Simulation summary

Compound & Symmetry & Case & Functional & Remark & Result & measured \\
\hline
ScAlN2 & P3m1 & -1.5% axial strain in the [11-20] direction & GW (G₀W₀@r²SCAN) & - & calculated bandgap energy 4.46 eV & - \\
(10-12)-oriented Y2ScN3 surface & P-3m1 & terminated by Y2ScN3 over Y2ScN3, from the bulk band edges & DFT-HSE06 & - & E_vac − E_VBM 3.78 eV & - \\
monoclinic TlGaSe2 & - & - & PBE0 & - & a-axis length 10.936 angstrom; unit-cell edge length b 10.866 angstrom; lattice parameter c 16.000 angstrom; beta 99.55 degrees & a = 10.772, b = 10.771, c = 15.636 Å (monoclinic layered, literature crystal structure, on the paper's own axes) \\
HgC4N2H4Cl2 & Imma & - & r²SCAN+rVV10 & - & energy above the convex hull 312 meV/atom; cohesive energy (E_coh) 4.22 eV/atom; mass per unit volume 3.50 g/cm³; DFT+SOC formation energy -0.129 eV/atom & - \\
amorphous Si33.3B6.3O29N31.4 & - & - & r²SCAN+rVV10 & a learned potential made the glass & vL 8.24 km/s; shear wave speed 4.77 km/s & - \\
Mg2PoTe & I-42d & - & HSE06+D3 & - & magnetization M 0.00 μ_B/atom & - \\
Y2(CN2)3 & C2/m & lanthanum at the yttrium position, equilibrated with the crystal's decomposition phases & r²SCAN with HSE06 band edges & - & formation energy at the VBM for charge state 0 0.19 eV & - \\
SbAs3Se2Te4 & Pm & - & HSE06+D3 & - & calculated lowest direct band-gap energy E_dir 0.617 eV & - \\
Cu2CdSnSe3S & Cm & vacancy on the cadmium sublattice & r²SCAN with HSE06 band edges & further charges may be stable & trap level Et − Ev (0/2-) 0.23 eV; trap depth Ec − Et (0/2-) 0.50 eV & - \\
Cu3AsSeS3 & Cm & - & DFT-r2SCAN & - & mean Bader charge on copper atoms 0.54 e; mean Bader charge on arsenic atoms 0.88 e; mean Bader charge on selenium atoms -0.47 e; mean Bader charge on sulfur atoms -0.68 e & - \\
Sr2PtIrO6 & C2/m & - & DFT-r2SCAN & - & elastic tensor component C44 91.6 GPa; elastic tensor component C55 34.0 GPa; elastic tensor component C66 18.3 GPa; elastic tensor component C15 1.2 GPa; elastic tensor component C25 4.6 GPa; elastic tensor component C35 37.7 GPa & - \\
Ag7TeSe3 & Cm & - & DFT-r2SCAN & - & distance between the nearest silver and selenium atoms 2.69 angstrom; distance between the nearest silver and tellurium atoms 2.81 angstrom & - \\
Y2MgIr2 & Immm & - & DFT-r2SCAN & - & λ_dip (reflectance) 470 nm; R at the reflectance dip 44 % & - \\
(100)-oriented Cs2AgCuBr6 surface & I4/mmm & film 11.1 angstroms in thickness & DFT-PBEsol & - & E_vac − E_VBM 6.10 eV & - \\
C6H6Cl2KNO3S & P21/c & - & r²SCAN+rVV10 & - & average QTAIM atomic volume of Cl 28.5 Å^3 & - \\
(0001)-oriented kagome Fe3Sn2 surface & R-3m & - & r²SCAN+rVV10 & - & γ_surf 1.18 J/m2 & - \\
Zr30In5CBi18 & P-31m & - & DFT-PBEsol & - & mean atomic volume 22.2 Å^3/atom & - \\
ZnSnAs2 & R3m & - & r²SCAN with spin–orbit coupling & The undoped crystal's own electrons and holes change the coefficient by 10 μV/K or more up to 10¹⁹ per cm³ at 300 K, up to 10²⁰ at 600 K and up to 10²⁰ at 900 K, and the second set's often at heavier doping and lower temperature too. Those values, of which some even have their sign reversed, hang on the gap, and on giving electrons and holes the same relaxation time. r2SCAN usually makes a gap too narrow. HSE06 gives these bands a gap of 0.04 eV & undoped thermopower S at 300 K with relaxation time inversely proportional to the DOS -24 μV K⁻¹; undoped thermopower S at 600 K with relaxation time inversely proportional to the DOS -79 μV K⁻¹; undoped thermopower S at 900 K with relaxation time inversely proportional to the DOS -86 μV K⁻¹ & - \\
MnZnCl2 & C2/m & on the lattice of MnHgCl2 & HISS & - & magnetization M 0.00 μ_B/atom & - \\
MgY2Rh3 & P-3m1 & - & r²SCAN+SOC & - & density of states within about 0.4 eV of the Fermi energy 0.338 states/eV per atom & - \\
Sr2CaGeN & P4/mmm & - & r²SCAN+rVV10 & - & lightness in the CIE L*a*b* color space 53; CIELAB red-green coordinate a* 7; CIELAB b* -8; CIELAB chroma C* 11 & - \\
Cu2HgSnSe2S2 & C2 & 4f core orbital of mercury, reference: mercury, in space group 166 & DFT-r2SCAN & - & binding energy relative to the Fermi level 99.98 eV; core-level shift 0.08 eV; initial-state contribution to the binding energy shift -0.20 eV; screening correction to the initial-state core-level shift 0.28 eV & - \\
CsScUSe5 & Cmcm & - & r²SCAN+rVV10 & - & G 16.8 GPa; E 43.4 GPa; Poisson's ratio 0.29; mass per unit volume 5.86 g/cm³; bulk modulus (K) 33.7 GPa; elastic anisotropy (universal index) 1.1 & - \\
Rb2MoBr2F4 & I4/mmm & - & r²SCAN+U+rVV10 shifted to the HSE06 gap & - & ordinary refractive index at 589 nm 1.62; RI at 589 nm (along c) 1.81 & - \\
(11-20)-oriented AgZn2Ga surface & R3m & film 8.7 angstroms in thickness & optB86b-vdW & doubtful & density of states within about 0.2 eV of the Fermi energy 0.320 states/eV per atom & - \\
Eu5Pb3 & I4/mcm & - & DFT-r2SCAN & - & magnetization M 0.00 μ_B/atom & - \\
BaSc2Si3O10 & P21/m & aluminum at the silicon position, crystallographic site 2e, x/a = 0.43, y/b = 0.25, z/c = 0.01 & r²SCAN with HSE06 band edges & further charges may be stable & number of singly occupied orbitals in the 0 charge state 1; number of singly occupied orbitals in the -1 charge state 0.00 & - \\
CsSbH2Cl8 & P-1 & native hydrogen interstitial, equilibrated with the crystal's decomposition phases & r²SCAN+rVV10 with HSE06 band edges & - & defect formation energy with EF halfway between the VBM and CBM 0.31 eV & - \\
SiSeS & P21/c & hydrogen interstitial defect & DFT-HSE06 & - & trap level Et − Ev (+/-) 2.00 eV; trap depth Ec − Et (+/-) 1.69 eV & - \\
La2CuAu3 & Pmm2 & - & DFT-r2SCAN & - & interband imaginary permittivity ε″ at 3 eV 6.8; interband imaginary permittivity ε″ at 5 eV 5.9 & - \\
ZnScCrO4 & Imma & at 300 K & r²SCAN+U & - & 50% quantile of the κL-weighted phonon frequency distribution for a 100 nm grain size 107 cm-1; 90% quantile of the κL-weighted phonon frequency distribution for a 100 nm grain size 248 cm-1 & - \\
YbCo2Ge2 & I4/mmm & - & DFT-r2SCAN & - & n(Yb 5d) per atom summed over filled states 2.0; DOS-weighted average of E − EF over occupied Yb 5d states -4.32 eV; n(Yb 4f) per atom summed over filled states 13.7; DOS-weighted average of E − EF over occupied Yb 4f states -0.38 eV; n(Co 3d) per atom summed over filled states 8.0; DOS-weighted average of E − EF over occupied Co 3d states -1.88 eV & - \\